r2SCAN predicts that antiperovskite Sc3InN (space group Pm-3m) has a strongest Raman line efficiency of 0 ×10⁻⁹ per cm per sr and a total Raman efficiency of 0 ×10⁻⁹ per cm per sr.

r2SCAN gives Ga3InAg3(0001) surface (space group #194) (film 7.1 angstroms in thickness) a mean distance to the nearest neighbour of 2.738 Å, a distance between the film's outermost nuclei of 4.966 Å and a shortest distance between two atoms of 2.683 Å.

WC predicts that Pd3Ni3V2 (space group #69) has a net moment of 0.3 μB/atom.

PBEsol predicts that half-Heusler CuMgSb(100) surface has a surface energy of 0.9 J/m2.

r2SCAN gives Tl3Nd (space group #221) a states at the Fermi level of 0.47 per eV per atom.

HSE06+D3(BJ) gives tantalum diselenide (space group #166) (+2% equibiaxial strain in (0001)) a volume of 21 Å³/atom. Measurements on unstrained TaSe2 (P63/mmc) find a volume of 21.67 Å³/atom (diffraction).

PBEsol gives Mg2ZrTiO6 (space group R3) (+3% biaxial strain in the (11-20) plane, other dimensions held) a median energy of the optical transitions of 6.786 eV, an energy relative to the unstrained cell of 20.59 meV/atom and a mean in-plane stress, positive in tension of 9.886 GPa.

r2SCAN gives InLaS3 (space group #62) (evaluated at temperature T = 600 K) a cubic forces at classical thermal displacements percent of harmonic of 25, a four phonon percent of heat carrying phonons scattering of 10 and a tunnelling percent of conductivity of 32.

the study of a defect (r2SCAN, against HSE06's band edges) predicts that interstitial Li in NdAlO3 (space group Cmcm) has a defect's formation energy in mid-gap, under the growth that favours it of -0.41 eV and a mid-gap cost of interstitial Li from its element of -1.23 eV.

r2SCAN+SOC predicts that holes in C14H28N2O12Zn (space group #2) (remark: The holes are so heavy that they may hop rather than move in bands, which the calculation assumes) has a Seebeck coefficient at 600 K (doping 1e+18 per cm³) of 738 μV/K, a Seebeck coefficient at 600 K (doping 1e+19 per cm³) of 539 μV/K, a Seebeck coefficient at 600 K (doping 1e+20 per cm³) of 339 μV/K and a Seebeck coefficient at 600 K (doping 1e+21 per cm³) of 129 μV/K.

r2SCAN+U predicts that K4Fe(P3O9)2·4H2O (space group #2) (temperature: 100) (remark: without scattering by spins) has a lattice thermal conductivity in its best direction at 100 K by the Boltzmann equation in r2SCAN+U of 1.74 W/(m K), a mean lattice thermal conductivity with one isotope of each element at 100 K by the Boltzmann equation in r2SCAN+U of 1.50 W/(m K), a lattice thermal conductivity along a at 100 K by the Boltzmann equation in r2SCAN+U of 1.49 W/(m K), a lattice thermal conductivity along b at 100 K by the Boltzmann equation in r2SCAN+U of 1.40 W/(m K) and a lattice thermal conductivity along c at 100 K by the Boltzmann equation in r2SCAN+U of 1.63 W/(m K).

r2SCAN+rVV10 and r2SCAN gives BeCd4Se5 (space group #82) a strongest infrared line of 446 cm-1, a strongest infrared line's intensity of 872 km/mol, a total infrared intensity of 2417 km/mol and a highest polar longitudinal frequency of 462 cm-1.

r2SCAN gives Ta2ZrC (space group #65) (remark: metallic, and in good metals electrons carry most of the heat) a bulk over shear modulus of 3.62, a longitudinal sound speed of 4.65 km/s, a transverse sound speed of 2.09 km/s, a mean sound speed of 2.36 km/s, a Debye temperature of 277 K and a minimum lattice thermal conductivity of 0.77 W/(m K).

r2SCAN predicts that CeCaN2 (space group #141) has a volume of 16 Å³/atom.

r2SCAN predicts that aluminum selenite (space group #176) (evaluated at temperature T = 600 K) has a frequency below which heat is carried in 100 nm grains (50%) of 62 cm-1 and a frequency below which heat is carried in 100 nm grains (90%) of 156 cm-1.

r2SCAN shifted to the HSE06 gap gives gallium niobate (space group #109) a refractive index at long wavelengths of 2.20, an electronic permittivity of 4.86, a refractive index at 589 nm of 2.27, a birefringence at long wavelengths of 0.096, a birefringence at 589 nm of 0.098 and a Abbe number of 24.

r2SCAN gives the (100) surface of Li5MgMn2N3S (space group Pc) a surface energy of 0.8 J/m2.

r2SCAN gives Pt12Ni3V (space group #123) a net moment of 0.0 μB/atom.

r2SCAN+rVV10 predicts that amorphous Si0.242C0.758:H (9 at.% H, ρ = 2.725 g/cm³) (remark: a learned potential made the glass) has a Young's modulus of 290.615 GPa, a mean coordination of 3.630, a mean bond length of 1.717 Å, a formation energy of 0.458 eV/atom and a pressure of 7.303 GPa.

r2SCAN predicts that Rh2Sb(100) surface (space group #62) (film 8.5 angstroms in thickness) has a work function of 4.4 eV.

r2SCAN+rVV10 predicts that the 155Gd Mössbauer spectrum of IrGd6I10 (space group #2) has a mean isomer shift against a source in SmPd3 of 0.48 mm/s.

BEEF-vdW gives a neutral V_Bi center in Bi2CoTi4 (space group #15) (calculated in a cell of 28 atoms) a density of states within about 0.4 eV of the Fermi level of 1.171 states/eV per atom.

r2SCAN predicts that Cr3Si-type HgTi3 has a unscreened plasma energy of free electrons of 2.25 eV, a lowest plasmon of 6.56 eV, a plasmonic quality −ε1/ε2 at 633 nm of 0.41, a sunlight absorbed by an opaque piece of 37 %, a daylight through a 10 nm film of 25 % and a mean interband ε2 from 800 to 2500 nm of 58.

r2SCAN predicts that PbSi5C2 (space group Amm2) has an energy of formation of 0.5 eV/atom.